First-principles data

SnSr2S3 (Immm) was studied in r2SCAN+rVV10 shifted to the HSE06 gap, where its refractive index along the a axis at 589 nm equals 2.73, its index of refraction for b-polarized light (589 nm) equals 5.02 and its n (E ∥ c, λ = 589 nm) equals 2.72. Within r²SCAN, AgNi2Sr2 (Immm) is found to have a plasma frequency ωp of 3.58 eV, an rms electron group velocity at EF of 4.83 ×10⁵ m/s, a figure of merit ρ0λ of 19.8 ×10⁻¹⁶ Ω m², a ħω_p,min of 3.12 eV, a Drude plasma energy (maximum over directions) of 4.23 eV and a ρλ along the most favorable axis of 14.9 ×10⁻¹⁶ Ω m². Within r²SCAN, Zn4PtPd15 (P4/mmm) is found to have a Pd 4d projected DOS at the Fermi level (states/eV per Pd atom) of 1.27, a Pt 5d projected DOS at the Fermi level (states/eV per Pt atom) of 1.74 and a Zn 3d projected DOS at the Fermi level (states/eV per Zn atom) of 0.016. Within r²SCAN, IrRhP6 (C2/m) is found to have a Rh 4d projected DOS at the Fermi level (states/eV per Rh atom) of 0.022, an Ir 5d projected DOS at the Fermi level (states/eV per Ir atom) of 0.014 and a P 3p projected DOS at the Fermi level (states/eV per P atom) of 0.006. Within r²SCAN, Sn4GaIn (Immm) is found to have an interband contribution to ε2 at 0.5 eV of 89, an interband contribution to ε2 at 0.75 eV of 94, an interband contribution to ε2 at 1 eV of 87, an interband contribution to ε2 at 1.25 eV of 61, an interband contribution to ε2 at 1.5 eV of 40 and an interband contribution to ε2 at 2 eV of 23. Within Boltzmann equation in r2SCAN, with Ca's mass set to 87.6, CaMg5O6 (C2/m) (temperature: 300, mass of: Ca, mass: 87.6) is found to have a Tr(κph)/3 at room temperature from the phonon Boltzmann equation at the r2SCAN level, with one atomic species assigned a different mass of 10.47 W/m·K, a lattice thermal conductivity along the most conductive direction at room temperature (BTE, r2SCAN, atomic mass of one element changed) of 11.29 W/m·K, a lattice thermal conductivity along the least conductive direction at room temperature (BTE, r2SCAN, one element's atomic mass modified) of 9.62 W/m·K, a lattice thermal conductivity anisotropy κ_max/κ_min at room temperature with one element's mass changed (BTE, r2SCAN) of 1.17, an orientationally averaged lattice thermal conductivity κl at room temperature with monoisotopic elements and mass substitution on one species (Peierls–Boltzmann equation, r2SCAN) of 10.72 W/m·K and a mean relative phonon linewidth at room temperature (BTE, r2SCAN, one element's mass changed) of 1.40 %. Within PBEsol, ZnBeTe2 (Pmn21) (+2.4% uniaxial strain along [001]) is found to have a strain energy of 2.598 meV per atom and a uniaxial stress (tension positive) of 1.428 GPa. Ir3La4 (C2/m) was studied in r²SCAN, where its bulk elastic modulus equals 63 GPa. W3V2Si3C (P63/mcm) was studied in time-dependent r2SCAN, where its main EELS peak energy (TDDFT) equals 23.0 eV. HfCaSb2 (R-3m) was studied in r2SCAN+rVV10, where its bulk elastic modulus equals 62 GPa. In2PAs (P3m1) was studied in MACE-MPA-0 (machine-learned potential), where its volume per atom equals 28.1 A^3/atom. P-type carriers in Ag6SiO8Se (I41/amd) was studied in r2SCAN with spin–orbit coupling (remark: The undoped crystal's own electrons and holes change the coefficient by 10 μV/K or more up to 10²⁰ per cm³ at 300 K, up to 10²⁰ at 600 K and up to 10²¹ at 900 K, and the second set's often at heavier doping and lower temperature too. Those values, of which some even have their sign reversed, hang on the gap, and on giving electrons and holes the same relaxation time. r2SCAN can close a real gap. HSE06 gives these bands a gap of 0.81 eV), where its thermopower S with 1e+18 carriers/cm³ at 600 K equals -57 μV K⁻¹, its thermopower S with 1e+19 carriers/cm³ at 600 K equals -45 μV K⁻¹, its thermopower S with 1e+20 carriers/cm³ at 600 K equals 63 μV K⁻¹ and its thermopower S with 1e+21 carriers/cm³ at 600 K equals 54 μV K⁻¹. PdNb5 (Cmmm) (+2% biaxial strain in the (010) plane, other dimensions held) was studied in PBEsol, where its minimum optical phonon frequency ω_min at the Γ point (imaginary modes negative) equals 97.35 cm-1. Ta4VRu3 (P4/mmm) was studied in r²SCAN, where its average interband ε₂ between 800 and 2500 nm equals 43. ThEuGe2O7 (C2) was studied in r²SCAN, where its Eu 5d projected DOS at the Fermi level (states/eV per Eu atom) equals 0.004, its Eu 4f projected DOS at the Fermi level (states/eV per Eu atom) equals 1.38, its Th 6d projected DOS at the Fermi level (states/eV per Th atom) equals 0.004, its Th 5f projected DOS at the Fermi level (states/eV per Th atom) equals 0.005, its Ge 4s projected DOS at the Fermi level (states/eV per Ge atom) equals 0.001 and its Ge 4p projected DOS at the Fermi level (states/eV per Ge atom) equals 0.001. Within PET-OMat-S (machine-learned potential), Ni2Y2GeSi (P-6m2) is found to have a minimum optical phonon frequency ω_min at the Γ point (imaginary modes negative) of 45.24 cm-1. C9H11NOS (P-1) was studied in r2SCAN+rVV10, where its modulus of rigidity equals 5.3 GPa, its Young's modulus equals 13.8 GPa, its Poisson ratio equals 0.30, its D_calc equals 1.41 g/cm^3, its bulk modulus (K) equals 10.7 GPa and its universal anisotropy factor AU equals 3.2. Within r²SCAN, K at the Sr position in ZnCa2SrN (Pmmm) (1 in 6) is found to have an a-axis lattice constant of 4.845 Å, a b of 4.855 Å, a c of 5.333 Å, a mean distance between the dopant and its 2 nearest neighbours of 2.862 Å and a change in average atomic volume of 0.629 %. Conduction electrons in alumotantite (TaAlO4) was studied in r2SCAN with spin–orbit coupling, where its maximum power factor divided by relaxation time at room temperature equals 13 ×10¹⁰ W/(m K² s), its maximum power factor divided by relaxation time at 600 K equals 22 ×10¹⁰ W/(m K² s) and its maximum power factor divided by relaxation time at 900 K equals 27 ×10¹⁰ W/(m K² s). Within r²SCAN, CaMnOS (Pnma) is found to have a me*[010] of 1.2 m0, an electron effective mass along the a axis of 1.5 m0 and an electron effective mass along the c axis of 2.1 m0. BS (P-3m1) was studied in HSE06+D3 (remark: without LO-TO splitting), where its highest Γ-point phonon frequency equals 1062 cm-1. Experimentally, BS (rhombohedral layered r-BS, R-3m) has a highest zone-centre phonon of 1041 cm⁻¹ (powder, Raman scattering). The (0001) surface of Ta3Fe3BiSb2 (P3m1) (no spin) was studied in r²SCAN (remark: may be polar), where its surface energy equals 1.83 J m⁻². GaTiIr2 (I4/mmm) was studied in r²SCAN, where its Ir–Ga nearest-neighbor distance equals 2.67 Å and its Ir–Ti nearest-neighbor distance equals 2.67 Å. a HgAg2GeSe4(001) slab (I-42m) was studied in the study of adsorption in HSE06+D4 (starting from r2SCAN+rVV10's structures), where its energy of adsorption of CO from the D4-corrected HSE06 hybrid functional equals -0.23 eV. Within r²SCAN, FeAs4 (C2/m) is found to have a stiffness coefficient c46 of -7.1 GPa. In2CuRh4Fe (P4/mmm) was studied in r²SCAN, where its average net Bader charge per Fe atom equals 0.73 e, its average net Bader charge per Rh atom equals -0.57 e, its average net Bader charge per Cu atom equals 0.17 e and its average net Bader charge per In atom equals 0.70 e. LiBa2B5O10 (P21/m) was studied in r²SCAN (remark: without LO-TO splitting), where its highest Γ-point phonon frequency equals 1455 cm-1. PtBa2Sb2 (C2/m) was studied in r2SCAN+rVV10, where its unscreened Drude plasma frequency ħω_p equals 2.15 eV, its smallest eigenvalue of the unscreened plasma frequency tensor equals 0.87 eV, its lowest volume plasmon energy Ep equals 11.36 eV, its solar absorptance αs (opaque) equals 60 %, its luminous transmittance T_lum for a 10 nm thin film equals 39 % and its spectral extent of optical hyperbolicity equals 0.16 eV. Al3Yb (Pm-3m) was studied in r²SCAN, where its density of states at the Fermi level with spin-orbit coupling equals 0.72 per eV per atom. NbVC2 (Pmmn) (2 + 2 superlattice) was studied in rMS-RPBEl, where its volume per atom equals 10.2 A^3/atom. Ti7SiO16 (R32) was studied in r2SCANh, where its theoretical bandgap equals 3.19 eV. Al3InLa (Imma) was studied in r²SCAN, where its real permittivity ε′ at 633 nm equals -15 and its absorptive part ε2 of the complex permittivity for 633 nm light equals 31.